First-principles data

Ba3Mn2WO9 (space group P-3m1) by DFT (r2SCAN) → energy above hull (E_hull) 7 meV atom⁻¹, atomization energy per atom 5.80 eV per atom, D(E_F) 0.03 per eV per atom, bare electronic specific heat coefficient γ 0.9 mJ/(mol K²), ρ_calc 7.19 g cm⁻³, ΔE_f with SOC -2.725 eV per atom
orthorhombic WVB2 (space group Amm2), P = 10 GPa by PBEsol+DMFT → electronic specific heat coefficient 4.856 mJ/(mol K²)
monoclinic Zr4HfO (space group C2/c), element: O by r²SCAN, harmonic → ratio of the frequencies just above and just below the lowest phonon gap in r2SCAN (1 for a gapless spectrum) 1.57, DFT-r2SCAN zero point energy 35.7 meV atom⁻¹, S_vib(298 K, r2SCAN) 190.8 J/(mol K), O phonon band center from r2SCAN 410 cm^-1, average force constant of the O atoms from the r2SCAN meta-GGA 162 N/m, RMS displacement of O along one axis at 0 K (r2SCAN) 0.0529 Å
Zr4TiN5 (space group R-3m) by PBEsol+DMFT → electronic specific heat coefficient 8.43 mJ/(mol K²)
hexagonal CdS by r²SCAN+rVV10 → volume V at room temperature 25.15 Å³ per atom, crystal density (300 K) 4.77 g cm⁻³, static-lattice bulk modulus 63 GPa, bulk modulus of elasticity at 0 K 62 GPa, bulk modulus of elasticity at room temperature 62 GPa, constant-pressure heat capacity at room temperature 46.4 J/(mol K); vs measured: volume = 25.12 Å³/atom (diffraction), density = 4.82 g/cm³ (greenockite, hexagonal), bulk modulus = 62.7 GPa (wurtzite), heat capacity = 48.6 J/(mol K) (wurtzite, single crystal, 298 K)
monoclinic FeNa2F5 (space group C2/c) by r²SCAN+U → Cv (T = 50 K) 34.4 J/(mol K), Cv (T = 100 K) 88.0 J/(mol K), Cv (T = 200 K) 148.0 J/(mol K), Cv (T = 298 K) 172.0 J/(mol K), Cv (T = 600 K) 192.0 J/(mol K), Cv (T = 1000 K) 196.8 J/(mol K)
tetragonal Sn3GaMg2 (space group P4/mmm) by DFT (r2SCAN) → energy above hull (E_hull) 178 meV atom⁻¹, atomization energy per atom 2.63 eV per atom, D(E_F) 0.43 per eV per atom, bare electronic specific heat coefficient γ 6.12 mJ/(mol K²), ρ_calc 5.61 g cm⁻³, ΔE_f with SOC 0.044 eV per atom
trigonal Tc2RhO6 (space group P-31m) by r²SCAN, harmonic → ratio of the frequencies just above and just below the lowest phonon gap in r2SCAN (1 for a gapless spectrum) 1.12, DFT-r2SCAN zero point energy 78.2 meV atom⁻¹, S_vib(298 K, r2SCAN) 138.6 J/(mol K)
tetragonal Au4CuMg2 (space group I4/mmm) by DFT (r2SCAN) → energy above hull (E_hull) 67 meV atom⁻¹, atomization energy per atom 3.34 eV per atom, D(E_F) 0.27 per eV per atom, bare electronic specific heat coefficient γ 4.48 mJ/(mol K²), ρ_calc 12.07 g cm⁻³, ΔE_f with SOC -0.351 eV per atom
NiSn phase by DFT (r2SCAN) → volume change relative to the constituent elements -10.7 %, heat of formation -52.6 kJ/mol, E(compound) − E(competing phases) -3.6 kJ/mol, Young modulus 144 GPa, volume modulus of elasticity 125 GPa, polycrystalline shear modulus 55 GPa
rhombohedral Al2CdO4 (space group R-3) by r²SCAN, quasi-harmonic to first order, at constant pressure, with the electrons' part, if any → heat capacity at constant pressure at room temperature (r2SCAN) 121.8 J/(mol K); vs measured: Al2CdO4 (phase not stated): heat capacity = 129.97 J/(mol K) (298 K)
non-crystalline W67N28P5 by DFT (r2SCAN) (remark: a learned potential made the glass) → total DOS at the Fermi level 0.45 per eV per atom, bare band specific-heat coefficient γ_b 1.3 ×10⁻⁴ k_B/K per atom
cubic ZrMg6S8 (space group Fm-3m) by PBEsol, harmonic, at constant volume → isochoric heat capacity at T = 298 K from harmonic lattice dynamics (DFT-PBEsol) 339 J/(mol K)
rhombohedral ZnSbF6 (space group R-3) by DFT (r2SCAN) → energy above hull (E_hull) 126 meV atom⁻¹, atomization energy per atom 3.56 eV per atom, D(E_F) 0.30 per eV per atom, bare electronic specific heat coefficient γ 5.60 mJ/(mol K²), ρ_calc 4.33 g cm⁻³, ΔE_f with SOC -2.390 eV per atom
cubic Be3N2 (space group Ia-3) by a learned potential, harmonic, at constant volume, without any electrons' part, on a structure that the potential relaxed and DFT didn't → MLIP harmonic C_V(298 K) 61.0 J/(mol K); vs measured: heat capacity = 64.358 J/(mol K) (α, single crystal, 298.15 K, low-temperature calorimetry)
SrAg2S2 (space group P-3m1) by DFT-PBEsol → minimum optical phonon frequency ω_min at the Γ point (imaginary modes negative) 63.84 cm^-1, mean coefficient of linear thermal expansion at room temperature 19.55 ×10⁻⁶ K⁻¹, linear thermal expansion coefficient perpendicular to the c axis at room temperature 19.63 ×10⁻⁶ K⁻¹, CTE ∥ c at room temperature 19.39 ×10⁻⁶ K⁻¹, thermodynamic Grüneisen parameter γ_th at room temperature 2.084, Cp (300 K) 123.35 J/(mol K)
tetragonal Al2Au2Th (space group P4/nmm) by DFT (r2SCAN) → energy above hull (E_hull) 0.0 meV atom⁻¹, atomization energy per atom 4.77 eV per atom, D(E_F) 0.36 per eV per atom, bare electronic specific heat coefficient γ 4.30 mJ/(mol K²), ρ_calc 11.22 g cm⁻³, ΔE_f with SOC -0.813 eV per atom
calcium ferrite-type CaAl2O4 (space group Pnma) by r²SCAN, harmonic → ratio of the frequencies just above and just below the lowest phonon gap in r2SCAN (1 for a gapless spectrum) 1, DFT-r2SCAN zero point energy 82.0 meV atom⁻¹, S_vib(298 K, r2SCAN) 86.8 J/(mol K); vs measured: CaAl2O4 (P21/c): standard entropy = 114 J/(mol K) (298 K)
double perovskite TiNiLa2O6 by PBEsol, quasi-harmonic to first order, at constant pressure, with the electrons' part, if any → isobaric heat capacity C_p at room temperature (PBEsol) 206 J/(mol K)
tetragonal Ru5Sc2B2Sb (space group P4/mbm) by DFT (r2SCAN) → energy above hull (E_hull) 33 meV atom⁻¹, atomization energy per atom 6.05 eV per atom, D(E_F) 0.53 per eV per atom, bare electronic specific heat coefficient γ 12.6 mJ/(mol K²), ρ_calc 8.96 g cm⁻³, ΔE_f with SOC -0.603 eV per atom
tetragonal GaNiSc2 (space group P4/mmm) by DFT (r2SCAN) → energy above hull (E_hull) 32 meV atom⁻¹, atomization energy per atom 4.46 eV per atom, D(E_F) 0.54 per eV per atom, bare electronic specific heat coefficient γ 5.12 mJ/(mol K²), ρ_calc 5.29 g cm⁻³
Ta2Co (space group I4/mcm), -2% biaxial strain in the (110) plane by PBEsol+DMFT → electronic specific heat coefficient 5.964 mJ/(mol K²)
cubic Fe4ZrP12 (space group Im-3) by DFT (r2SCAN) → energy above hull (E_hull) 68 meV atom⁻¹, atomization energy per atom 4.28 eV per atom, D(E_F) 0.07 per eV per atom, bare electronic specific heat coefficient γ 2.9 mJ/(mol K²), ρ_calc 4.95 g cm⁻³
RbRa2IrO6 (space group P21/c) by DFT (r2SCAN) → energy above hull (E_hull) 15 meV atom⁻¹, atomization energy per atom 4.59 eV per atom, D(E_F) 0.33 per eV per atom, bare electronic specific heat coefficient γ 7.8 mJ/(mol K²), ρ_calc 7.72 g cm⁻³, ΔE_f with SOC -1.813 eV per atom
orthorhombic PtTiSi (space group Pnma) by PET-OMAD-S (machine-learned potential) → minimum optical phonon frequency ω_min at the Γ point (imaginary modes negative) 78.79 cm^-1, mean coefficient of linear thermal expansion at room temperature 8.731 ×10⁻⁶ K⁻¹, thermodynamic Grüneisen parameter γ_th at room temperature 1.933, Cp (300 K) 67.53 J/(mol K), entropy at 298.15 K 82.29 J/(mol K)
orthorhombic AuLaBaSe2S (space group Cmcm) by r²SCAN+rVV10 → Cv (T = 50 K) 70.8 J/(mol K), Cv (T = 100 K) 114.6 J/(mol K), Cv (T = 200 K) 138.6 J/(mol K), Cv (T = 298 K) 144.6 J/(mol K), Cv (T = 600 K) 148.2 J/(mol K), Cv (T = 1000 K) 149.4 J/(mol K)
orthorhombic Sn4CuNiCa2 (space group Amm2) by DFT (r2SCAN) → energy above hull (E_hull) 16 meV atom⁻¹, atomization energy per atom 3.66 eV per atom, D(E_F) 0.35 per eV per atom, bare electronic specific heat coefficient γ 6.64 mJ/(mol K²), ρ_calc 6.01 g cm⁻³, ΔE_f with SOC -0.436 eV per atom
CdGaON (space group Pca21) by DFT (r2SCAN) → vibrational entropy S_vib at T = 50 K 8.8 J/(mol K), vibrational entropy S_vib at T = 100 K 26.8 J/(mol K), vibrational entropy S_vib at T = 200 K 61.2 J/(mol K), vibrational entropy S_vib at T = 298 K 89.6 J/(mol K), vibrational entropy S_vib at T = 600 K 150.0 J/(mol K), vibrational entropy S_vib at T = 1000 K 198.8 J/(mol K)
half-Heusler PtTiGe (space group F-43m) by DFT-PBEsol → mean coefficient of linear thermal expansion at room temperature 6.973 ×10⁻⁶ K⁻¹, thermodynamic Grüneisen parameter γ_th at room temperature 1.586, Cp (300 K) 69.93 J/(mol K), entropy at 298.15 K 90.96 J/(mol K)
tetragonal Pt4Sc3Y (space group P4/mmm) by DFT (r2SCAN) → energy above hull (E_hull) 58 meV atom⁻¹, atomization energy per atom 6.14 eV per atom, D(E_F) 0.54 per eV per atom, bare electronic specific heat coefficient γ 10.08 mJ/(mol K²), ρ_calc 11.21 g cm⁻³, ΔE_f with SOC -1.245 eV per atom
tetragonal Pd4Ti (space group I4/m) by PBEsol+DMFT → electronic specific heat coefficient 12.605 mJ/(mol K²)
orthorhombic GaNb2Ti (space group Ama2) by a learned potential, harmonic, at constant volume, without any electrons' part, on a structure that the potential relaxed and DFT didn't → MLIP harmonic C_V(298 K) 94.8 J/(mol K)